[DFT-LDA] MgCd [Pmma]: V/N = 19.6 Å³/atom [experiment: volume 21.31 Å³/atom (diffraction)]